First-principles data

* trigonal TlHgScBr<sub>6</sub> in P312: r2SCAN+SOC valence-band spin-splitting energy 79 meV, spin splitting Δ<sub>CB</sub> 7 meV, k-linear conduction-band spin-splitting coefficient 0.09 eV Å
* SnTeS4 in C2/m: r2SCAN+rVV10 shifted to the HSE06 gap calculated blueshift of the absorption onset from the bandgap 0.50 eV, direct absorption onset at α = 10 μm⁻¹ 2.02 eV, α<sub>dir</sub>(589 nm) 27 per μm, ideal PCE at 0.5 μm absorber thickness (direct transitions only) 18.4 %
* cubic ordered Mg<sub>0.75</sub>Hg<sub>0.25</sub>Te in P-43m, Te vacancy: r2SCAN+rVV10 with HSE06 band edges (remark: further charges may be stable) (+2/0) transition level above the valence band 0.91 eV, (+2/0) transition level below the conduction band 1.07 eV
* monoclinic Sn<sub>2</sub>GeS<sub>4</sub> in Cm: r2SCAN+rVV10 occupation n_5s per Sn atom 1.8, occupied Sn 5s band centre relative to the VBM -6.35 eV, occupation n_5p per Sn atom 1.7, occupation n_4s per Ge atom 1.2, occupied Ge 4s band centre relative to the VBM -11.43 eV, occupation n_4p per Ge atom 2.2
* tetragonal FeGeSbO<sub>6</sub> in P4<sub>2</sub>nm: HSE06 largest absolute integrated magnetization in any Fe atomic sphere 4.07 μ_B
* monoclinic AgIn(SeO<sub>4</sub>)<sub>2</sub> in C2/m: r2SCAN cell volume per atom 14.6 Å3/atom
* Sr2IrGe in Amm2, 193Ir Mössbauer spectrum: r2SCAN δ<sub>IS</sub> (Ir, rel. to Ir metal) 1.11 mm/s
* monoclinic Cs<sub>2</sub>Ga<sub>2</sub>As<sub>2</sub>O in C2/m, strained +2.25% in shear between [100] and [010]: SevenNet-l3i5 (machine-learned potential) frequency of the lowest Γ-point optical mode (negative values denote imaginary frequencies) 40.65 cm^-1
* a-La<sub>0.9</sub>Mg<sub>0.1</sub>O<sub>1.45</sub>/GaN insulator-semiconductor interface: r2SCAN with hybrid band edges (remark: a learned potential made the glass; this method failed a lab check: barrier for electrons) conduction band discontinuity (La<sub>0.9</sub>Mg<sub>0.1</sub>O<sub>1.45</sub> relative to GaN) 1.799 eV
* tetragonal Ca<sub>2</sub>SnO<sub>4</sub> in I4/mmm, at 16 GPa: PBEsol (remark: doubtful: two programs disagree under PBEsol) bulk modulus K 198 GPa; vs experiment: Ca2SnO4 (orthorhombic Pb2PtO4-type, Pbam): bulk modulus 125 GPa (300 K, high-pressure synchrotron powder XRD)
* rhombohedral Hf<sub>3</sub>CO<sub>4</sub> in R-3m: r2SCAN bulk modulus K 254 GPa
* orthorhombic TaFeB<sub>2</sub> in Pnma, fixed MoFeB<sub>2</sub> cell: PBEsol calculated E<sub>gap</sub> 0.00 eV
* tetragonal IrAl<sub>3</sub> in P4<sub>2</sub>/mnm: r2SCAN average Bader charge of Ir -5.10 e, average Bader charge of Al 1.70 e
* rhombohedral ZnTiSn(PO<sub>4</sub>)<sub>3</sub> in R3c: r2SCAN+U m<sub>e</sub>* in the ab plane 0.46 m₀, electron effective mass along [001] 0.50 m₀
* monoclinic Cu<sub>2</sub>MnSnTe<sub>3</sub>S in Cm: r2SCAN+rVV10 maximum spin moment within an atomic sphere 4.12 μ_B
* Rb2Po in Fm-3m: r2SCAN+rVV10 occupation n_4p per Rb atom 6.0, occupied Rb 4p band centre relative to the VBM -11.03 eV, occupation n_6p per Po atom 5.3, occupied Po 6p band centre relative to the VBM -0.23 eV
* orthorhombic Gd<sub>2</sub>Mo<sub>3</sub>O<sub>12</sub>: r2SCAN shifted to the HSE06 gap refractive index extrapolated to infinite wavelength 1.92, optical permittivity ε<sub>opt</sub> 3.70, real part of the complex refractive index at 589 nm 1.97, double refraction at long wavelengths 0.034, optical birefringence at 589 nm 0.038, Abbe number V<sub>d</sub> 29; vs experiment: refractive index 1.8637 (orthorhombic, single crystal, at 1064.2 nm, greatest principal value)
* ZrW2O8 in P-31c: r2SCAN magnetization M 0.00 μB/atom
* tetragonal ordered CuS<sub>0.5</sub>Te<sub>0.5</sub> in P-4m2: r2SCAN-L ΔH<sub>f</sub> -0.19 eV per atom
* tetragonal Ru<sub>5</sub>Sn<sub>7</sub> in I4mm: MACE-MPA-0 (machine-learned potential) ΔH<sub>f</sub> -0.14 eV per atom
* MgCdZnHgTe4 in Pmm2, -1% uniaxial strain along [010]: HSE12s calculated E<sub>gap</sub> 1.50 eV
* monoclinic ScSeS in C2/m: HSE06+SOC electrical conductivity per relaxation time σ/τ of the undoped material at 600 K 0.0012 ×10¹⁸ per Ω m s, electrical conductivity per relaxation time σ/τ of the undoped material at 900 K 0.046 ×10¹⁸ per Ω m s
* cubic SrF<sub>2</sub> in Fm-3m: r2SCAN+rVV10 ΔH<sub>f</sub> -4.28 eV per atom; vs experiment: formation enthalpy -1215 kJ/mol (298 K)
* L12 CrPt3 in Pm-3m, +2.25% biaxial strain in the (110) plane, other dimensions held: HSE06 average DOS within approximately ±0.2 eV of the Fermi level 0.648 states/eV per atom, DOS spin polarization near E<sub>F</sub> 22.56 %, largest local spin magnetic moment μ<sub>spin</sub> 3.476 μ_B, strain energy -5.052 meV atom⁻¹, ⟨σ<sub>∥</sub>⟩ (tension positive) 8.625 GPa; vs experiment: unstrained CrPt3 (Pm-3m): ordered moment 2.88 μB (for Cr, polarized neutron diffraction)